trigonal thallium silver iridium bromide TlAgIrBr6 (P312); r2SCAN+rVV10; distance between the nearest iridium and bromine atoms: 2.49 Å; distance between the nearest silver and bromine atoms: 2.78 Å; distance between the nearest thallium and bromine atoms: 3.14 Å
trigonal copper cobalt chromium oxide Cu2CoCrO4 (P-3m1); r2SCAN+U; net spin moment: 0.0 μB per atom
cubic Ca2NH (Fd-3m); r2SCAN meta-GGA; average volume per atom: 16 Å³/atom [experimental value: volume = 16.28 Å³/atom (293 K, diffraction)]
trigonal potassium manganese tin chloride K3Mn2SnCl9 (P-3m1); r2SCAN+U+rVV10; energy above the convex hull: 63 meV per atom; crystallographic density Dx: 2.66 g/cc; DFT+SOC formation energy: -1.749 eV atom⁻¹